Simulation summary

Q: What does r2SCAN meta-GGA give for tetragonal Ti₆FeZn (#139)?
A: The energy above the convex hull is 71 meV per atom, the cohesive energy is 4.33 eV atom⁻¹, the DOS at EF is 1.02 per eV per atom, the bare Sommerfeld coefficient is 19.28 mJ/(mol K²) and the mass per unit volume is 5.36 g/cm3.

Task: estimate the r2SCAN meta-GGA result for Mg(HSO4)2 (P21/c).
Answer: constant-volume heat capacity at 50 K 34 J/(mol K), constant-volume heat capacity at 100 K 79 J/(mol K), constant-volume heat capacity at 200 K 142 J/(mol K), constant-volume heat capacity at 298 K 185 J/(mol K), constant-volume heat capacity at 600 K 255 J/(mol K) and constant-volume heat capacity at 1000 K 289 J/(mol K)

Task: estimate the DFT (PBEsol) result for VMo2N3 (R32).
Answer: directionally averaged linear coefficient of thermal expansion (CTE) at 300 K 5.430 10⁻⁶/K, mean Gruneisen parameter ⟨γ⟩ (300 K) 1.828, Cp(300 K) 113.88 J/(mol K) and standard entropy at 298.15 K 90.42 J/(mol K)

Task: estimate the PBEsol+DMFT result for orthorhombic CsVTe₃ (#20).
Answer: Sommerfeld constant 4.235 mJ/(mol K²)

Q: What does r2SCAN meta-GGA give for Sr3Ir3Zn (Cmcm)?
A: The energy above the convex hull is 0.0 meV per atom, the cohesive energy is 4.40 eV atom⁻¹, the DOS at EF is 0.54 per eV per atom, the bare Sommerfeld coefficient is 8.89 mJ/(mol K²), the mass per unit volume is 8.92 g/cm3 and the E_form (SOC) is -0.365 eV atom⁻¹.

Q: What does r2SCAN meta-GGA give for Ti4Ta2WMo2 (P-1)?
A: The energy above the convex hull is 43 meV per atom, the cohesive energy is 6.05 eV atom⁻¹, the DOS at EF is 0.94 per eV per atom, the bare Sommerfeld coefficient is 19.89 mJ/(mol K²), the mass per unit volume is 10.34 g/cm3 and the E_form (SOC) is -0.059 eV atom⁻¹.

Q: What does r2SCAN meta-GGA give for NbRuGe (P-62m)?
A: The energy above the convex hull is 24 meV per atom, the cohesive energy is 5.98 eV atom⁻¹, the DOS at EF is 0.75 per eV per atom, the bare Sommerfeld coefficient is 5.31 mJ/(mol K²) and the mass per unit volume is 9.58 g/cm3.

Task: estimate the r2SCAN meta-GGA result for rhombohedral MgGe(BO₃)₂ (#148).
Answer: vibrational contribution to the entropy at 50 K 2 J/(mol K), vibrational contribution to the entropy at 100 K 15 J/(mol K), vibrational contribution to the entropy at 200 K 62 J/(mol K), vibrational contribution to the entropy at 298 K 112 J/(mol K), vibrational contribution to the entropy at 600 K 238 J/(mol K) and vibrational contribution to the entropy at 1000 K 351 J/(mol K)

Task: estimate the r2SCAN meta-GGA result for trigonal Pt₃CuAg₂ (#164).
Answer: energy above the convex hull 4 meV per atom, cohesive energy 4.56 eV atom⁻¹, DOS at EF 0.39 per eV per atom, bare Sommerfeld coefficient 5.46 mJ/(mol K²), mass per unit volume 15.72 g/cm3 and E_form (SOC) -0.099 eV atom⁻¹

Task: estimate the r2SCAN meta-GGA result for tetragonal RbCuPa₂S₅ (#140).
Answer: energy above the convex hull 46 meV per atom, cohesive energy 5.20 eV atom⁻¹, DOS at EF 0.19 per eV per atom, bare Sommerfeld coefficient 4.14 mJ/(mol K²), mass per unit volume 6.38 g/cm3 and E_form (SOC) -1.627 eV atom⁻¹

Task: estimate the r2SCAN meta-GGA result for Mn2ZrAl (Fm-3m).
Answer: energy above the convex hull 114 meV per atom, cohesive energy 4.14 eV atom⁻¹, DOS at EF 0.76 per eV per atom, bare Sommerfeld coefficient 7.20 mJ/(mol K²) and mass per unit volume 5.87 g/cm3

Q: What does r2SCAN meta-GGA give for MgGa3 (I4/mmm)?
A: The energy above the convex hull is 90 meV per atom, the cohesive energy is 2.59 eV atom⁻¹, the DOS at EF is 0.33 per eV per atom, the bare Sommerfeld coefficient is 3.08 mJ/(mol K²) and the mass per unit volume is 5.43 g/cm3.

Task: estimate the r2SCAN meta-GGA result for hexagonal Ta₂V₃Si (#194).
Answer: constant-volume heat capacity at 50 K 30.0 J/(mol K), constant-volume heat capacity at 100 K 79.2 J/(mol K), constant-volume heat capacity at 200 K 122.4 J/(mol K), constant-volume heat capacity at 298 K 136.2 J/(mol K), constant-volume heat capacity at 600 K 145.8 J/(mol K) and constant-volume heat capacity at 1000 K 148.2 J/(mol K)

Q: What does r2SCAN meta-GGA give for tetragonal U₃Fe₂C₅ (#139)?
A: The energy above the convex hull is 43 meV per atom, the cohesive energy is 6.54 eV atom⁻¹, the DOS at EF is 0.90 per eV per atom, the bare Sommerfeld coefficient is 21.2 mJ/(mol K²), the mass per unit volume is 11.82 g/cm3 and the E_form (SOC) is -0.215 eV atom⁻¹.

Task: estimate the r2SCAN meta-GGA result for orthorhombic TaIr (#51).
Answer: energy above the convex hull 10 meV per atom, cohesive energy 8.18 eV atom⁻¹, DOS at EF 0.70 per eV per atom, bare Sommerfeld coefficient 3.30 mJ/(mol K²), mass per unit volume 19.54 g/cm3 and E_form (SOC) -0.648 eV atom⁻¹

Q: What does r2SCAN+rVV10 give for amorphous Ag13P9Te73Se5 (remark: a learned potential made the glass)?
A: The vibrational contribution to the entropy at 300 K is 5.91 k_B per atom and the zero-point energy (ZPE) is 19.0 meV per atom.

Task: estimate the PBEsol+DMFT result for PdNi5 (P-62m).
Answer: Sommerfeld constant 166.50 mJ/(mol K²)

Task: estimate the PBEsol+DMFT at 600 K with a fixed double counting result for trigonal Ni₂Rh₇ (#162).
Answer: magnetic-ion share of the DMFT DOS at the gap edge where that share is smaller (0 if gapless or if a wide band sets the gap) 0.00 % and electronic heat capacity coefficient by DMFT 50.49 mJ/(mol K²)

Task: estimate the r2SCAN meta-GGA result for Co2Ni2Pt7 (P-1).
Answer: energy above the convex hull 29 meV per atom, cohesive energy 5.43 eV atom⁻¹, DOS at EF 0.79 per eV per atom, bare Sommerfeld coefficient 20.5 mJ/(mol K²), mass per unit volume 17.35 g/cm3 and E_form (SOC) -0.101 eV atom⁻¹

Task: estimate the r2SCAN meta-GGA result for Ca2Pt4AgSb3 (P-4m2).
Answer: energy above the convex hull 72 meV per atom, cohesive energy 4.46 eV atom⁻¹, DOS at EF 0.38 per eV per atom, bare Sommerfeld coefficient 9.0 mJ/(mol K²), mass per unit volume 10.09 g/cm3 and E_form (SOC) -0.688 eV atom⁻¹

Task: estimate the r2SCAN+rVV10 result for orthorhombic CuSn₃As₄ (#31).
Answer: energy above the convex hull 68 meV per atom, cohesive energy 3.37 eV atom⁻¹, DOS at EF 0.28 per eV per atom, bare Sommerfeld coefficient 5.36 mJ/(mol K²), mass per unit volume 5.69 g/cm3 and E_form (SOC) -0.023 eV atom⁻¹

Task: estimate the r2SCAN meta-GGA result for tetragonal Fe₄Pt₅Ga (#123).
Answer: energy above the convex hull 30 meV per atom, cohesive energy 5.37 eV atom⁻¹, DOS at EF 0.51 per eV per atom, bare Sommerfeld coefficient 12.0 mJ/(mol K²), mass per unit volume 14.99 g/cm3 and E_form (SOC) -0.366 eV atom⁻¹

Q: What does r2SCAN meta-GGA give for MgBeGe2As4 (I-4)?
A: The softest optical mode frequency at q = 0 (negative if unstable) is 88.07 cm^-1, the directionally averaged linear coefficient of thermal expansion (CTE) at 300 K is 5.676 10⁻⁶/K, the mean Gruneisen parameter ⟨γ⟩ (300 K) is 0.690, the Cp(300 K) is 178.80 J/(mol K) and the standard entropy at 298.15 K is 231.20 J/(mol K).

Task: estimate the PBEsol+DMFT result for tetragonal VS₂ (#136).
Answer: Sommerfeld constant 8.763 mJ/(mol K²)

Task: estimate the r2SCAN meta-GGA result for NiSe2 (C2/m).
Answer: energy above the convex hull 39 meV per atom, cohesive energy 3.52 eV atom⁻¹, DOS at EF 0.44 per eV per atom, bare Sommerfeld coefficient 3.09 mJ/(mol K²) and mass per unit volume 6.63 g/cm3
Measurements on NiSe2 (Pa-3) find a Sommerfeld coefficient of 8.49 mJ/(mol K²) (by heat capacity) and a density of 6.7948 g/cm³ (300 K).

Q: What does r2SCAN meta-GGA give for tetragonal Cu₂GaAlSe₄ (#82)?
A: The constant-volume heat capacity at 50 K is 63.2 J/(mol K), the constant-volume heat capacity at 100 K is 124.8 J/(mol K), the constant-volume heat capacity at 200 K is 172.0 J/(mol K), the constant-volume heat capacity at 298 K is 186.4 J/(mol K), the constant-volume heat capacity at 600 K is 196.0 J/(mol K) and the constant-volume heat capacity at 1000 K is 198.4 J/(mol K).

Q: What does r2SCAN meta-GGA give for tetragonal PtAl₈ (#139)?
A: The energy above the convex hull is 94 meV per atom, the cohesive energy is 4.06 eV atom⁻¹, the DOS at EF is 0.40 per eV per atom, the bare Sommerfeld coefficient is 8.46 mJ/(mol K²), the mass per unit volume is 4.89 g/cm3 and the E_form (SOC) is -0.229 eV atom⁻¹.

Task: estimate the r2SCAN meta-GGA result for Ni8Al2As (Immm).
Answer: energy above the convex hull 92 meV per atom, cohesive energy 4.60 eV atom⁻¹, DOS at EF 0.57 per eV per atom, bare Sommerfeld coefficient 14.7 mJ/(mol K²) and mass per unit volume 7.80 g/cm3

Task: estimate the r2SCAN+rVV10 result for BiTeSe4 (P2/m).
Answer: energy above the convex hull 96 meV per atom, cohesive energy 2.74 eV atom⁻¹, DOS at EF 0.50 per eV per atom, bare Sommerfeld coefficient 7.08 mJ/(mol K²), mass per unit volume 6.53 g/cm3 and E_form (SOC) -0.045 eV atom⁻¹

Task: estimate the r2SCAN meta-GGA result for CuAl2-type Ta₂Ni (#140).
Answer: vibrational contribution to the entropy at 50 K 9.9 J/(mol K), vibrational contribution to the entropy at 100 K 34.8 J/(mol K), vibrational contribution to the entropy at 200 K 75.6 J/(mol K), vibrational contribution to the entropy at 298 K 102.9 J/(mol K), vibrational contribution to the entropy at 600 K 153.6 J/(mol K) and vibrational contribution to the entropy at 1000 K 191.4 J/(mol K)

Q: What does r2SCAN meta-GGA give for BaCu3Ga2 (Cmcm)?
A: The energy above the convex hull is 42 meV per atom, the cohesive energy is 3.48 eV atom⁻¹, the DOS at EF is 0.44 per eV per atom, the bare Sommerfeld coefficient is 6.24 mJ/(mol K²) and the mass per unit volume is 7.03 g/cm3.

Task: estimate the PBEsol+DMFT result for a hexagonal W₂Fe₃Si(101̄0) slab (#194) (8.1 Å thick film).
Answer: Sommerfeld constant 69.06 mJ/(mol K²)